With GGA-PBEsol, we obtain for M-YTaO4 in C2/c a mean linear thermal expansion coefficient at 300 K of 7.007 10⁻⁶/K, a mean Grüneisen parameter at 300 K of 1.300, a heat capacity at constant pressure at 300 K of 114.96 J/(mol K) and an entropy at 298.15 K of 114.84 J/(mol K). As measured, it has a linear thermal expansion coefficient of 10 10⁻⁶/K (polycrystal, 298 to 1673 K, push-rod dilatometry). As measured, YTaO4 (M' monoclinic, P2/c) has a standard entropy of 115.6 J/(mol K) (powder, 298 K, cryogenic heat capacity measurements).
With PET-OMAD-S (machine-learned potential), we obtain for theta-aluminum oxide (Al2O3) a mean linear thermal expansion coefficient at 300 K of 5.034 10⁻⁶/K, a mean Grüneisen parameter at 300 K of 0.974, a heat capacity at constant pressure at 300 K of 81.50 J/(mol K) and an entropy at 298.15 K of 59.65 J/(mol K). Experimentally, Al2O3 (R-3c) has a linear thermal expansion coefficient of 8 10⁻⁶/K (dense ceramic) and a Grüneisen parameter of 1.34 (300 K, from measured expansion). Experimentally, Al2O3 (α, R-3c) has a heat capacity of 79.45 J/(mol K) (300 K) and a standard entropy of 50.92 J/(mol K).
With PET-OMAD-S (machine-learned potential), we obtain for tetragonal intermetallic NiPd2Sn in P4/mmm, #123 a mean linear thermal expansion coefficient at 300 K of 13.20 10⁻⁶/K, a mean Grüneisen parameter at 300 K of 2.459, a heat capacity at constant pressure at 300 K of 98.48 J/(mol K) and an entropy at 298.15 K of 145.56 J/(mol K).
With GGA-PBEsol, we obtain for MoP in P-6m2 a mean linear thermal expansion coefficient at 300 K of 5.212 10⁻⁶/K, a mean Grüneisen parameter at 300 K of 1.464, a heat capacity at constant pressure at 300 K of 42.76 J/(mol K) and an entropy at 298.15 K of 41.04 J/(mol K).
Calculations on MgSe in Cmc21 with r²SCAN yield a mean linear thermal expansion coefficient at 300 K of 5.244 10⁻⁶/K, a mean Grüneisen parameter at 300 K of 0.545, a heat capacity at constant pressure at 300 K of 45.96 J/(mol K) and an entropy at 298.15 K of 64.44 J/(mol K). Experimentally, MgSe (phase not stated) has a standard entropy of 62.8 J/(mol K) (298 K). Experimentally, MgSe (rock salt, Fm-3m) has a heat capacity of 47.98 J/(mol K) (298 K).
With LDA, we obtain for fcc strontium (Sr) a mean linear thermal expansion coefficient at 300 K of 19.28 10⁻⁶/K, a mean Grüneisen parameter at 300 K of 0.971, a heat capacity at constant pressure at 300 K of 25.08 J/(mol K) and an entropy at 298.15 K of 52.05 J/(mol K). Experiment gives it a linear thermal expansion coefficient of 22.5 10⁻⁶/K (298 K, CRC Handbook value), a Grüneisen parameter of 0.9, a heat capacity of 26.8 J/(mol K) (298 K) and a standard entropy of 55 J/(mol K) (298 K).
With r²SCAN, we obtain for cubic ZrGe (zirconium monogermanide) in Fm-3m, #225 a mean linear thermal expansion coefficient at 300 K of 7.708 10⁻⁶/K, a mean Grüneisen parameter at 300 K of 1.409, a heat capacity at constant pressure at 300 K of 47.48 J/(mol K) and an entropy at 298.15 K of 61.78 J/(mol K).
With LDA, we obtain for cubic AlN (aluminum nitride) in Fm-3m, #225 a mean linear thermal expansion coefficient at 300 K of 6.446 10⁻⁶/K, a mean Grüneisen parameter at 300 K of 1.659, a heat capacity at constant pressure at 300 K of 31.84 J/(mol K) and an entropy at 298.15 K of 19.780 J/(mol K). In experiments on AlN (P63mc), the linear thermal expansion coefficient is 4.2 10⁻⁶/K (293 to 473 K) and the heat capacity is 30.2 J/(mol K) (300 K, tabulated as constant-volume specific heat). In experiments on AlN (hexagonal, P63mc), the standard entropy is 20 J/(mol K) (298.15 K).
Calculations on rock-salt LiBr in Fm-3m with PET-OMAD-S (machine-learned potential) yield a mean linear thermal expansion coefficient at 300 K of 38.66 10⁻⁶/K, a mean Grüneisen parameter at 300 K of 1.747, a heat capacity at constant pressure at 300 K of 49.98 J/(mol K) and an entropy at 298.15 K of 72.44 J/(mol K). Experimentally, LiBr (Fm-3m) has a linear thermal expansion coefficient of 49.8 10⁻⁶/K (293 K), a Grüneisen parameter of 1.94 (NaCl structure, from thermal data), a heat capacity of 11.69 cal/(mol K) (298 K) and a standard entropy of 74.1 J/(mol K) (cubic, 298 K).
Calculations on NaCl-type lanthanum monoselenide (LaSe) with PET-OMAD-S (machine-learned potential) yield a mean linear thermal expansion coefficient at 300 K of 7.229 10⁻⁶/K, a mean Grüneisen parameter at 300 K of 1.257, a heat capacity at constant pressure at 300 K of 48.86 J/(mol K) and an entropy at 298.15 K of 84.38 J/(mol K). In experiments on LaSe (Fm-3m), the heat capacity is 11.757 cal/(mol K) (298 K) and the standard entropy is 19.4 cal/(mol K) (298 K).
With GGA-PBEsol, we obtain for rhombohedral intermetallic TiOs in R-3m, #166 a mean linear thermal expansion coefficient at 300 K of 5.577 10⁻⁶/K, a mean Grüneisen parameter at 300 K of 1.712, a heat capacity at constant pressure at 300 K of 46.02 J/(mol K) and an entropy at 298.15 K of 55.04 J/(mol K).
Calculations on wolframite indium niobate (InNbO4) with r²SCAN yield a mean linear thermal expansion coefficient at 300 K of 4.167 10⁻⁶/K, a mean Grüneisen parameter at 300 K of 0.874, a heat capacity at constant pressure at 300 K of 113.94 J/(mol K) and an entropy at 298.15 K of 111.30 J/(mol K).
Calculations on Sr5Mg3Ge4 in P-43m with GGA-PBEsol yield a mean linear thermal expansion coefficient at 300 K of 17.62 10⁻⁶/K, a mean Grüneisen parameter at 300 K of 1.393, a heat capacity at constant pressure at 300 K of 295.4 J/(mol K), an entropy at 298.15 K of 474.1 J/(mol K) and a birefringence (extraordinary less ordinary index) of 0.000.
Calculations on monoclinic SrCN2 (strontium cyanamide) in C2/m, #12 with GGA-PBEsol yield a mean linear thermal expansion coefficient at 300 K of 8.330 10⁻⁶/K, a mean Grüneisen parameter at 300 K of 0.865, a heat capacity at constant pressure at 300 K of 70.92 J/(mol K) and an entropy at 298.15 K of 86.20 J/(mol K).
With PET-OMAD-S (machine-learned potential), we obtain for alpha-calcium (Ca) a mean linear thermal expansion coefficient at 300 K of 20.96 10⁻⁶/K, a mean Grüneisen parameter at 300 K of 1.117, a heat capacity at constant pressure at 300 K of 24.82 J/(mol K) and an entropy at 298.15 K of 41.76 J/(mol K). Experimentally, it has a linear thermal expansion coefficient of 22.15 10⁻⁶/K (α, fcc, 283 K), a Grüneisen parameter of 1.16 (from cV/beta extrapolated to 0 K), a heat capacity of 26.28 J/(mol K) (α, 298 K) and a standard entropy of 41.6 J/(mol K) (298.15 K).
With r²SCAN, we obtain for cubic intermetallic Sc4RuIr3 in Im-3m, #229 a mean linear thermal expansion coefficient at 300 K of 7.594 10⁻⁶/K, a mean Grüneisen parameter at 300 K of 1.699, a heat capacity at constant pressure at 300 K of 188.88 J/(mol K) and an entropy at 298.15 K of 246.88 J/(mol K).
With r²SCAN, we obtain for cubic intermetallic Ag3AuIn8 in Pm-3m, #221 a mean linear thermal expansion coefficient at 300 K of 21.93 10⁻⁶/K, a mean Grüneisen parameter at 300 K of 2.214, a heat capacity at constant pressure at 300 K of 309.6 J/(mol K) and an entropy at 298.15 K of 569.6 J/(mol K).
With r²SCAN, we obtain for CuAgGa2Se4 in I-4 a mean linear thermal expansion coefficient at 300 K of 8.345 10⁻⁶/K, a mean Grüneisen parameter at 300 K of 0.938, a heat capacity at constant pressure at 300 K of 191.20 J/(mol K) and an entropy at 298.15 K of 308.24 J/(mol K).
With GGA-PBEsol, we obtain for monoclinic Ga2AsP in Cm, #8 a mean linear thermal expansion coefficient at 300 K of 4.972 10⁻⁶/K, a mean Grüneisen parameter at 300 K of 0.649, a heat capacity at constant pressure at 300 K of 90.56 J/(mol K) and an entropy at 298.15 K of 119.68 J/(mol K). As measured, GaP0.5As0.5 (alloy, F-43m) has a linear thermal expansion coefficient of 5.91 10⁻⁶/K (lattice constant measurements).
Calculations on CsCl-type PdLi with GGA-PBEsol yield a mean linear thermal expansion coefficient at 300 K of 18.58 10⁻⁶/K, a mean Grüneisen parameter at 300 K of 1.705, a heat capacity at constant pressure at 300 K of 44.38 J/(mol K) and an entropy at 298.15 K of 56.00 J/(mol K).
Calculations on gamma-copper iodide (CuI) in F-43m, #216 (at 2 GPa) with PET-OMAD-S (machine-learned potential) yield a mean linear thermal expansion coefficient at 300 K of 7.908 10⁻⁶/K, a mean Grüneisen parameter at 300 K of 0.880, a heat capacity at constant pressure at 300 K of 48.64 J/(mol K) and an entropy at 298.15 K of 87.84 J/(mol K). In experiments on CuI (F-43m) at ambient pressure, the linear thermal expansion coefficient is 19.2 10⁻⁶/K and the heat capacity is 54.1 J/(mol K) (298 K). In experiments on CuI (zincblende, F-43m) at ambient pressure, the standard entropy is 96.6 J/(mol K).
Calculations on cubic barium aluminum bismuth oxide Ba2AlBiO6 in Fm-3m, #225 with GGA-PBEsol yield a mean linear thermal expansion coefficient at 300 K of 12.65 10⁻⁶/K, a mean Grüneisen parameter at 300 K of 2.043, a heat capacity at constant pressure at 300 K of 214.3 J/(mol K) and an entropy at 298.15 K of 241.7 J/(mol K).
With r²SCAN, we obtain for CdSiP2 in I-42d a mean linear thermal expansion coefficient at 300 K of 4.689 10⁻⁶/K, a mean Grüneisen parameter at 300 K of 0.707, a heat capacity at constant pressure at 300 K of 85.24 J/(mol K) and an entropy at 298.15 K of 105.28 J/(mol K). In the lab, CdSiP2 (I-42d) shows a linear thermal expansion coefficient of 11 10⁻⁶/K (along a, 300 to 570 K) and a standard entropy of 122.2 J/(mol K).
Calculations on cubic titanium vanadium carbide TiV3C4 in Pm-3m, #221 with GGA-PBEsol yield a mean linear thermal expansion coefficient at 300 K of 6.368 10⁻⁶/K, a mean Grüneisen parameter at 300 K of 1.853, a heat capacity at constant pressure at 300 K of 140.88 J/(mol K) and an entropy at 298.15 K of 108.24 J/(mol K).